Calculated properties

According to r²SCAN, Fr3OsH7 (Fmm2, orthorhombic) has an electron effective mass of 0.38 m_0.
At the r2SCAN+rVV10 level, CsCrP2OS6 (C2, monoclinic) shows an energy above the hull (EAH) of 184 meV/atom, a cohesive energy E_c of 3.81 eV/atom and a crystal density of 2.76 g/cm^3.
At the r²SCAN level, BaSrRh2N2 (P-4m2) shows a N quadrupolar coupling constant C_Q (absolute value) of 2.40 MHz and a position of the highest-frequency peak in the nitrogen NQR spectrum of 1.81 MHz.
At the r²SCAN level, Sr2Mg4InGe3 (P-4m2) shows an ε_2 at 3 eV excluding the intraband (Drude) term of 21 and an ε_2 at 5 eV excluding the intraband (Drude) term of 5.5.
According to r²SCAN, Ca2ZrF8 (I-42m, tetragonal) (remark: has imaginary modes) has a highest polar longitudinal optical phonon frequency of 627 cm⁻¹.
According to r2SCAN+rVV10, Ba3GeN (C2/m, monoclinic) has a rigidity modulus of 8.1 GPa, a Young modulus of 22.1 GPa, a Poisson's coefficient ν of 0.36, a crystal density of 5.03 g/cm^3, a bulk modulus of 23.8 GPa and an elastic anisotropy (universal index) of 6.9.
At the r²SCAN level, Sc3Sn (P63/mmc, hexagonal) shows a maximum on-site magnetic moment of 0.57 Bohr magnetons, a magnetisation μ_0M of 0.30 T, an absolute spin polarisation at the Fermi level of 22 % and an E(lowest non-FM order) − E(FM) of 24 meV per magnetic atom.
According to HSE, Ge_P in ordered InAs0.25P0.75 (P-43m, cubic) has a (−1/0) thermodynamic transition level above the valence band edge of 0.21 eV and a (−1/0) thermodynamic transition level below the conduction band edge of 0.93 eV.
According to r2SCAN+rVV10, Sb3S4 (P4/mmm) has a crystal density of 4.95 g/cm^3, a signed distance to the hull of all other phases (positive above) of 286 meV/atom, a cohesive energy E_c of 2.97 eV/atom and a density of states at the Fermi level of 0.35 per eV per atom.
According to r²SCAN, TlRaIO6 (P312, trigonal) has an electron effective mass of 0.45 m_0.
At the r2SCAN+rVV10 level, In0.54Sn0.4Si0.06O1.73 glass (remark: a learned potential made the glass) shows a Cahill-Watson-Pohl minimum thermal conductivity at T = 300 K of 0.91 W m⁻¹ K⁻¹, a high-temperature k_min from the Cahill model of 1.0 W m⁻¹ K⁻¹, a longitudinal speed of sound of 5.09 km/s and a transverse sound speed c_T of 2.53 km/s.
According to r2SCAN+rVV10, BiTiS3 (Pnma) has a d_NN(Ti–S) of 2.38 Å and a d_NN(Bi–S) of 2.62 Å.
According to r²SCAN, Sr2HgAsSb (Cmc21, orthorhombic) (+1% biaxial strain in the (001) plane, other dimensions held) has an E_strain of 1.846 meV/atom and an avg. in-plane stress (+ = tension) of 0.995 GPa.
According to r²SCAN, Hf2GeC (P63/mmc) has an unscreened Drude plasma energy of 5.06 eV, a smallest principal Drude plasma energy ħω_p of 4.39 eV, a lowest bulk plasmon energy of 20.04 eV, an absorptance averaged over the solar spectrum in the opaque limit of 45 %, a light transmittance τ_v of a 10 nm layer of 23 % and a bandwidth of hyperbolic dispersion of 0.00 eV.
According to r²SCAN, ordered Ag2Ga2.5Al0.5 (P2/m, monoclinic) has a mean atomic volume of 17 Å3/atom.
According to r²SCAN, TiTcBe4 (F-43m, cubic) has an orbital-resolved DOS at E_F for Ti 3d (eV⁻¹ per Ti atom) of 0.68 and an orbital-resolved DOS at E_F for Tc 4d (eV⁻¹ per Tc atom) of 1.56.
According to r²SCAN, Rh4Pt3Sn (C2/m, monoclinic) has a 4d orbital population per Rh atom (occupied states) of 8.3, a DOS-weighted average of E − E_F over occupied Rh 4d states of -2.61 eV, a 5d orbital population per Pt atom (occupied states) of 8.9, a DOS-weighted average of E − E_F over occupied Pt 5d states of -3.68 eV, a 5s orbital population per Sn atom (occupied states) of 1.3 and a DOS-weighted average of E − E_F over occupied Sn 5s states of -8.88 eV.
At the r²SCAN level, LaAg2Sn2 (P21/m) shows an enthalpy of formation of -0.4 eV/atom.
According to GGA-PBEsol, Sn_Zn (q = 0) in SnZnSe2 (Pmmn, orthorhombic) (32-atom cell, from the pure elements) has a ΔE_f of 1.1 eV.
At the r²SCAN level, ZrRh (Pm-3m, cubic) shows a mean atomic volume of 18 Å3/atom. In the lab, it shows a volume of 17.24 Å³/atom (diffraction).
At the r2SCAN+D4 level, NbSI3 (Pna21) shows a mean atomic volume of 40 Å3/atom.
At the r²SCAN level, Tb2Pd2Sn (P4/mbm, tetragonal) shows an elastic stiffness constant C11 of 144 GPa, an elastic stiffness constant C12 of 70.2 GPa, an elastic stiffness constant C13 of 81.7 GPa, an elastic stiffness constant C33 of 121 GPa, an elastic stiffness constant C44 of 37.7 GPa and an elastic stiffness constant C66 of 38.3 GPa.
At the RPA+ on r2SCAN's orbitals level, diffusion of the B_C-V_C complex in C (carbon) (diamond-cubic, charge state -1, unpaired electrons: 2) (remark: The program warned of lost_moment; this method missed its lab check) shows a ΔE_m for three-dimensional migration of 4.19 eV.
According to r2SCAN+U, Li2Mn3Cl8 (Cmce) has a Curie–Weiss θ of 1.8 K.